Computed values

Ag4In3Sn (space group No. 25) | r2SCAN | shear modulus: 15.7 GPa | Young's modulus: 43.5 GPa | Poisson ratio: 0.39 | density: 8.71 g/cm³ | hydrostatic bulk modulus: 62.4 GPa | universal anisotropy index: 1.6
orthorhombic perovskite NaOsO3 | r2SCAN | shear modulus: 99.1 GPa | Young's modulus: 248 GPa | Poisson ratio: 0.25 | density: 8.03 g/cm³ | hydrostatic bulk modulus: 167 GPa | universal anisotropy index: 0.74; vs lab value: bulk modulus = 152 GPa (orthorhombic perovskite, synchrotron XRD compression to 41 GPa)
KOsO3 (space group No. 221) | r2SCAN | shear modulus: 119 GPa | Young's modulus: 301 GPa
CoNiSi4 (space group R-3m) | r2SCAN | shear modulus: 88 GPa | Young's modulus: 228 GPa
La3Ir3Ga (space group Cmcm) | r2SCAN | shear modulus: 18.4 GPa | Young's modulus: 52.0 GPa | Poisson ratio: 0.42 | density: 11 g/cm³ | hydrostatic bulk modulus: 102 GPa | universal anisotropy index: 0.90
MnNi2Pt (space group No. 123) | r2SCAN | shear modulus: 99.3 GPa | Young's modulus: 255 GPa | Poisson ratio: 0.28 | density: 12.2 g/cm³ | hydrostatic bulk modulus: 195 GPa | universal anisotropy index: 0.81
Y3Co4Al4 (space group No. 217) | r2SCAN | shear modulus: 40.4 GPa | Young's modulus: 104 GPa | Poisson ratio: 0.29 | density: 5.25 g/cm³ | hydrostatic bulk modulus: 81.7 GPa | universal anisotropy index: 0.02
Ba2ScAs2 (space group Ibam) | r2SCAN+rVV10 | shear modulus: 17.1 GPa | Young's modulus: 45.1 GPa | Poisson ratio: 0.32 | density: 4.85 g/cm³ | hydrostatic bulk modulus: 41.9 GPa | universal anisotropy index: 0.50